{"compound": "calcium acetylide-I", "space_group": "I4/mmm", "system": "at 5 GPa", "method": "PET-OMAD-S+D3(BJ) (machine-learned potential)", "V/N [Å3/atom]": 13.9, "measured": "CaC2 (P-1) at ambient pressure: volume = 16.32 Å³/atom (diffraction)"}
{"compound": "β-Tl3VO4", "space_group": "Imm2", "method": "PBE", "computed smallest direct band-gap energy E_g,dir [eV]": 2.72}
{"compound": "BaCaSi2N4", "space_group": "P21", "method": "r2SCAN", "net spin moment [μB per atom]": 0.00}
{"compound": "LaRu2Si2", "space_group": "I4/mmm", "method": "PBE", "ρ [g/cc]": 7.34, "ΔE vs. competing phases [meV per atom]": -148, "E_coh [eV/atom]": 6.24, "electronic DOS g(E_F) [per eV per atom]": 0.42}